compound	symmetry	case	functional	volume per atom [Å³/atom]	experiment
HfTiN₂	P4/nmm	(2+2) SL	PBEsol	10	-
hexagonal lutetium disilicide	-	-	r2SCAN+rVV10	18	volume = 16.44 Å³/atom (diffraction)
Heusler ScPd₂Sn	Fm3̄m	-	PBEsol	17	volume = 17.19 Å³/atom (diffraction)
rubidium hyperoxide	I4/mmm	-	PBE+D3	21	volume = 21.23 Å³/atom (diffraction)
Cs₂SnBr₂Cl₄	I4/mmm	-	optB88-vdW	33	-
strontium hydride chloride	P4/nmm	-	optB86b-vdW	19	volume = 19.50 Å³/atom (diffraction)
perovskite barium tin oxide	-	at a pressure of 20 GPa	PBEsol	13	BaSnO3 (Pm-3m) at ambient pressure: volume = 13.87 Å³/atom (diffraction)
Li₈GeO₆	R3̄	+1.6% biaxial strain parallel to (0001)	PBEsol	8	unstrained Li8GeO6 (P63cm): volume = 9.37 Å³/atom (diffraction)
aluminium nitride	-	+1.2% [11̄00] uniaxial strain	r²SCAN	10	unstrained AlN (P63mc): volume = 10.43 Å³/atom (diffraction)
delta′-LiAl3	Pm-3m	-	PBEsol	16	-
tetragonal yttrium dicarbide	I4/mmm	-	r²SCAN	14	volume = 13.95 Å³/atom (diffraction)
Ru₄Al₃Si	Im3̄m	-	PET-OMAD-S (machine-learned potential)	13	-
LiUHf₂N₄	I4/mmm	-	r²SCAN	12	-
NaCl-type barium monoxide	-	at a pressure of 3 GPa	LDA	20	-
gallium(III) antimonide	-	-	PET-MAD-S 1.6 (machine-learned potential)	29	-
TiRuCN	R3m	-	revTPSS	10	-
HfZr₂TiO₈	P4̄2m	-1.5% [001] uniaxial strain	PBEsol	11	-
CrRuCl₆	R3	-	r2SCAN+U	24	-
B2 VRu	Pm3̄m	-	MACE-MPA-0 (machine-learned potential)	14	volume = 13.50 Å³/atom (diffraction)
CaHgO₂	P6₃/mmc	-	r2SCAN+rVV10	17	-
lizardite (Mg₃Si₂O₅(OH)₄)	P31m	-	r2SCAN+D3	10	volume = 9.95 Å³/atom (diffraction)
tarbuttite (zinc hydroxide phosphate)	-	-	r²SCAN	11	volume = 10.82 Å³/atom (diffraction)
Sr₅Si₃	I4/mcm	-	r²SCAN	32	volume = 32.17 Å³/atom (298 K, diffraction)
fcc metallic lead	-	-	r²SCAN	31	volume = 30.32 Å³/atom (diffraction)